Simulation summary

* In4PdPt2 in R-3m, rhombohedral: DFT-PBEsol elastic constant C33 158.7 GPa, elastic constant C44 47.63 GPa, Poisson's ratio (Hill average) 0.424
* rock-salt CsH in Fm-3m, cubic: vdW-DF-cx elastic constant C33 26.6 GPa, elastic constant C44 5.2 GPa, elastic constant C66 5.2 GPa
* calcite CaCO3: vdW-DF-cx elastic constant C33 84.0 GPa, elastic constant C44 34.5 GPa, elastic constant C66 46.1 GPa; vs experiment: C33 = 84 GPa (calcite), C44 = 33.5 GPa (calcite), C66 = 43.3 GPa (calcite, single crystal)
* PtSr2Ge in R3m, rhombohedral: DFT-r2SCAN elastic constant C33 28.61 GPa, elastic constant C44 3.02 GPa, Poisson's ratio (Hill average) 0.318
* half-Heusler BiPdEr: rev-vdW-DF2 elastic constant C33 136 GPa, elastic constant C44 41.1 GPa, elastic constant C66 41.1 GPa
* CuSiO3·H2O dioptase: revPBE elastic constant C33 145 GPa, elastic constant C44 37.0 GPa, elastic constant C66 36.1 GPa
* wurtzite InN in P63mc, hexagonal: revTPSS elastic constant C33 204 GPa, elastic constant C44 43.4 GPa, elastic constant C66 48.4 GPa; vs experiment: InN (P63mc): C33 = 265 GPa (film, grazing-incidence inelastic x-ray scattering), C44 = 55 GPa (film, grazing-incidence inelastic x-ray scattering), C66 = 58 GPa (film, grazing-incidence inelastic x-ray scattering)
* AlHf2 in P-62m, hexagonal: SOGGA elastic constant C33 212.0 GPa, elastic constant C44 88.66 GPa, Poisson's ratio (Hill average) 0.242, longitudinal speed of sound in a polycrystal 4.428 km/s, transverse speed of sound in a polycrystal 2.585 km/s, elastic Debye temperature 316.1 K
* trigonal NbLiO3: DFT (LDA) elastic constant C33 255 GPa, elastic constant C44 73.0 GPa, elastic constant C66 75.5 GPa; vs experiment: C33 = 241.3 GPa (single crystal, congruent composition), C44 = 60 GPa (single crystal, constant field), C66 = 75 GPa (single crystal, from (c11-c12)/2)
* reedmergnerite (NaSi3BO8): optB88-vdW elastic constant C33 118 GPa, elastic constant C44 57.2 GPa, elastic constant C66 37.7 GPa
* WMo2B2 in P4/mbm, tetragonal: DFT-PBEsol elastic constant C33 534.3 GPa, elastic constant C44 210.2 GPa, Poisson's ratio (Hill average) 0.265, longitudinal speed of sound in a polycrystal 7.018 km/s, transverse speed of sound in a polycrystal 3.969 km/s, elastic Debye temperature 586.3 K
* InAuSc2 in P4/mmm, tetragonal: DFT-PBEsol elastic constant C33 106.1 GPa, elastic constant C44 56.75 GPa, Drude plasma energy (mean over directions) 4.125 eV, Drude plasma energy (in the basal plane) 3.863 eV, Drude plasma energy (along c) 4.604 eV, resistivity times mean free path, ρλ (mean over directions) 14.02 10⁻¹⁶ Ω m²
* Mo2Pb2NO5 in P4/mmm, tetragonal: DFT-PBEsol elastic constant C33 343.4 GPa, elastic constant C44 56.19 GPa, Poisson's ratio (Hill average) 0.346, longitudinal speed of sound in a polycrystal 5.723 km/s, transverse speed of sound in a polycrystal 2.778 km/s, elastic Debye temperature 400.3 K
* Al3CuP2Te2 in P-4m2, tetragonal: vdW-DF-cx elastic constant C33 91.27 GPa, elastic constant C44 37.43 GPa, Poisson's ratio (Hill average) 0.304, longitudinal speed of sound in a polycrystal 5.238 km/s, transverse speed of sound in a polycrystal 2.778 km/s, elastic Debye temperature 319.7 K
* filled skutterudite Ru4CeSb12: BLYP elastic constant C33 161 GPa, elastic constant C44 40.7 GPa, elastic constant C66 40.7 GPa
* Pt3SrC in P4mm, tetragonal: DFT-PBEsol elastic constant C33 252.0 GPa, elastic constant C44 49.01 GPa, highest zone-centre vibration of the computed cell 566.0 cm⁻¹, Poisson's ratio (Hill average) 0.348, longitudinal speed of sound in a polycrystal 4.117 km/s, transverse speed of sound in a polycrystal 1.988 km/s
* ordered BaSe0.5Te0.5 in R-3m, rhombohedral: DFT-PBEsol elastic constant C33 53.51 GPa, elastic constant C44 29.16 GPa, Poisson's ratio (Hill average) 0.264, longitudinal speed of sound in a polycrystal 3.469 km/s, transverse speed of sound in a polycrystal 1.965 km/s, elastic Debye temperature 192.9 K